Calculated properties

compound & symmetry & case & method & remark & calculated band gap [eV] & experiment \\
\hline
FrBi4F13 & I-4 & - & HSE06 & - & 6.4 & - \\
FeVTe2 & P3m1 & - & r²SCAN+rVV10 & - & 0.0 & - \\
gamma-BaAlF5 & - & - & HSE06 & - & 9.8 & - \\
InGaSb2 & Pmm2 & - & PBEsol & - & 0.0 & Ga0.5In0.5Sb (alloy, F-43m): band gap = 0.34 eV \\
rock-salt HfN & - & -2.4% uniaxial strain along [111] & r²SCAN & - & 0.0 & unstrained HfN (Fm-3m): band gap = 0 eV (a metal, no gap) \\
Ba4ZnCd & Cmmm & -4.5% biaxial strain in the (001) plane, other dimensions held & HSE06 & - & 0.0 & - \\
KInAl2Cl8 & R-3 & - & r²SCAN+rVV10 & - & 4.5 & - \\
NbW2Al & P4/mmm & - & mBEEF & - & 0.0 & - \\
NaPbLaBr6 & P3 & - & HSE06 & - & 4.3 & - \\
SrZrNi2As2 & P63/mmc & - & HSE06 & - & 0.0 & - \\
Na3Li(SO4)2·6H2O & R3c & - & r²SCAN0 & - & 8.3 & - \\
NbW3Ni4Ge4 & Pm & +1.5% biaxial strain in the (001) plane, other dimensions held & HSE06 & - & 0.0 & - \\
Ge3Si7 & R3m & - & HSE06 & - & 1.0 & Si0.70Ge0.30 (alloy, amorphous): optical gap = 1.5 eV (film, hydrogenated (a-Si1-xGex:H)) \\
Al2Sn2O7 & C2/c & on the lattice of Al2Ge2O7 & HSE06 & - & 3.9 & - \\
Pr14C14Cl9 & Pc & - & HSE06 & 4f levels left out & 0.0 & - \\
BaZnS2 & Pnma & - & HSE06 & - & 3.2 & - \\
SrRuP & P4/nmm & - & r²SCAN+rVV10 & - & 0.0 & - \\
RbLiIn2F6 & R3m & - & HSE06 & - & 4.4 & - \\
TiMo3S4Te4 & P3m1 & - & rVV10 & - & 0.0 & - \\
Ga4AlAs2Bi3 & Imm2 & - & HISS & - & 0.0 & - \\
SrBiCuS3 & P21/m & - & HSE06 & - & 1.9 & - \\
CaMg2Bi2 & P-3m1 & - & r²SCAN & - & 1.1 & - \\
Ag2CdSnS2Se2 & Fmm2 & - & HSE06 & - & 0.9 & - \\
GaSbO4 & P21/c & - & B1WC & - & 2.8 & - \\